DFT results

At the r2SCAN meta-GGA level, SnPd4BaP2 (space group P4/mmm) shows a barium 5d density of states at the Fermi energy per eV per barium atom of 0.33, a palladium 4d density of states at the Fermi energy per eV per palladium atom of 0.48, a tin 5s density of states at the Fermi energy per eV per tin atom of 0.11, a tin 5p density of states at the Fermi energy per eV per tin atom of 0.51 and a phosphorus 3p density of states at the Fermi energy per eV per phosphorus atom of 0.71.
At the r²SCAN+rVV10 level, Eu2SrNa3Sb2As (space group Amm2) shows a total magnetic moment per atom of 1.56 μB per atom.
At the r²SCAN with HSE06 band edges level, a Sn-on-As substitution in MgAs4 (space group P41212) (Wyckoff site 8b, x = 0.07, y = 0.68, z = 0.8, growth conditions minimizing the defect formation energy) shows a defect formation energy of the +1 charge state for E_F at the valence band edge of 1.35 eV, a defect formation energy of the 0 charge state for E_F at the valence band edge of 1.02 eV and a defect formation energy of the -1 charge state for E_F at the valence band edge of 1.35 eV.
According to r2SCAN meta-GGA, H as an interstitial at the interface of TiSi(010) on Si(110) (0.8×10¹⁴ per cm²) (remark: an idealized interface; this method failed its lab check) has a ΔSBH for electrons (doped − undoped) of 0.03 eV.
At the HSE06 hybrid DFT level, Al3YCl12 (space group P3112) shows a calculated E_g^dir of 5.56 eV and a calculated E_g (with SOC) of 5.55 eV.
At the r2SCAN meta-GGA level, AlFeCe3S7 (space group P63) (remark: One compound that might be among its lowest competing phases, Ce6Al3S14 (from Alexandria, space group P3, with 23 atoms in its primitive cell), went uncalculated, so the energy above the hull may be too low) shows an energy above the convex hull of 0.0 meV per atom.
According to r²SCAN with HSE06 band edges, antisite In on the Ca sublattice in In2CaO4 (space group Fd-3m) (at the allowed chemical potentials that minimize its formation energy) (remark: further charges may be stable) has a defect formation energy at mid-gap of -1.25 eV.
At the r²SCAN+rVV10 level, ScMnRbSe3 (space group Cmcm) shows a VBM-referenced center of mass of the occupied Se 4p partial DOS of -2.18 eV.
In the lab, LaF3 (P-3c1) shows a shear modulus of 46 GPa and a Young's modulus of 120 GPa. At the r2SCAN meta-GGA level, LaF3 (space group P-3m1) shows a shear modulus of 29 GPa and an E of 75 GPa.
According to r2SCAN meta-GGA, Sn2Zn2La (space group Cmcm) has a spectral position of the reflectivity minimum of 410 nm and a R at the reflectance dip of 57 %.
At the WC level, GaTlO2 (space group Ima2) shows a calculated band gap E_g of 2.37 eV.
At the r2SCAN meta-GGA level, Zn4Pd2Ca (space group P42/mnm) shows an average net Bader charge per Ca atom of 1.42 e, an average net Bader charge per Pd atom of -0.95 e and an average net Bader charge per Zn atom of 0.12 e.
According to r²SCAN+D3(BJ), VHfSe3Te (space group Pm) (opposite spins on successive (001) layers) has a near-Fermi-level density of states (DOS, window half-width ≈ 0.4 eV) of 0.475 states/eV per atom, a spin polarization near E_F of 3.37 % and a max. atomic spin moment m_s of 1.572 Bohr magnetons.
According to HSE06 hybrid DFT, the (10-10) surface of Mn2Rh3Sb (space group P-3m1) (7.5 Å film) (remark: doubtful: it includes the strain energy of another functional's geometry) has a surface formation energy of 1.91 J m⁻².
According to r²SCAN+rVV10, Lu2SeS2 (space group Immm) has an electron effective mass m* of 0.39 m₀.
According to r2SCAN meta-GGA, Au2AgCu (space group P4/mmm) has a ħω_p of 8.5 eV, a Fermi velocity v_F (rms) of 1.28 ×10⁶ m/s, a D(E_F) including both spins of 0.27 per eV per atom, a total e–ph coupling constant of 0.19, a λ_tr of 0.18 and a phonon energy ħω where cumulative λ_tr(ω) reaches λ_tr/2 of 9.8 meV.